## Fe2OF3 (No. 38)
r²SCAN+U results
bulk modulus B0: 134 GPa

## Sr2Ti2Sb2OF2 (I4/mmm)
DFT-r2SCAN results
bulk modulus B0: 72 GPa

## C16H20N8O8Zn (No. 2)
r²SCAN+rVV10 results
bulk modulus B0: 20 GPa

## GaCrF4 (No. 15)
r²SCAN+U results
bulk modulus B0: 39 GPa

## MgIn7 (Fm-3m)
DFT-r2SCAN results
bulk modulus B0: 44 GPa

## TaFeGe (No. 62)
DFT-PBEsol results
bulk modulus B0: 227 GPa

## BiTaS4 (No. 12)
r²SCAN+rVV10 results
bulk modulus B0: 36 GPa

## MgNiPt2O6 (No. 65)
r²SCAN+U results
bulk modulus B0: 218 GPa

## Li2InO2F (No. 164)
PET-OMAD-S (machine-learned potential) results
bulk modulus B0: 82 GPa

## Y6AuSe5 (No. 12)
PET-MAD-S 1.6 (machine-learned potential) results
bulk modulus B0: 61 GPa

## ScInTe2 (No. 166)
PET-OMAD-S (machine-learned potential) results
bulk modulus B0: 35 GPa

## Ni6IrSb (No. 225)
DFT-r2SCAN results
bulk modulus B0: 210 GPa

## stannite-type Cu2ZnSnS4
DFT-r2SCAN results
bulk modulus B0: 77 GPa
experimental value: Cu2ZnSnS4 (ordered kesterite, I-4): bulk modulus 74 GPa (300 K, high-pressure powder XRD)

## Ti4Mn4Co4Sn3Ge (P-43m)
DFT-PBEsol results
bulk modulus B0: 203 GPa

## Y6SeS5 (C2/m)
DFT-r2SCAN results
bulk modulus B0: 94 GPa

## MnPtF6 (No. 148)
r²SCAN+U results
bulk modulus B0: 30 GPa

## SrAu6Zn6 (No. 71)
DFT-r2SCAN results
bulk modulus B0: 104 GPa

## La2SnSe (No. 166)
r²SCAN+rVV10 results
bulk modulus B0: 56 GPa

## Zr3Ge (No. 86)
DFT-r2SCAN results
bulk modulus B0: 116 GPa

## Ag2Se (P4/nmm)
r²SCAN+rVV10 results
bulk modulus B0: 33 GPa

## MgHf2Pd2 (No. 127)
DFT-r2SCAN results
bulk modulus B0: 130 GPa

## Bi5CoFe4O15 (No. 1)
r²SCAN+U results
bulk modulus B0: 78 GPa

## TaPt (No. 129)
DFT-PBEsol results
bulk modulus B0: 254 GPa

## TaOsSi (No. 62)
DFT-r2SCAN results
bulk modulus B0: 281 GPa

## Y2Pd2Pb (No. 127)
DFT-r2SCAN results
bulk modulus B0: 90 GPa

## ordered AlSb0.75As0.25 (No. 215)
r²SCAN+rVV10 results
bulk modulus B0: 61 GPa

## half-Heusler MgPdSb (No. 216)
DFT-r2SCAN results
bulk modulus B0: 91 GPa

## ordered IrSb2.25As0.75 (No. 146)
r²SCAN+rVV10 results
bulk modulus B0: 119 GPa

## Tl2O (No. 164)
r²SCAN+rVV10 results
bulk modulus B0: 29 GPa

## ordered ZrAs0.5P0.5 (No. 160)
DFT-r2SCAN results
bulk modulus B0: 134 GPa

## BaHfSi3O9 (No. 188)
DFT-r2SCAN results
bulk modulus B0: 112 GPa

## karrooite (MgTi2O5) (Cmcm)
r²SCAN+rVV10 results
bulk modulus B0: 181 GPa
experimental value: bulk modulus 158 GPa (karrooite, pseudobrookite type, disordered cations, isothermal, K' fixed at 4, high-pressure X-ray diffraction)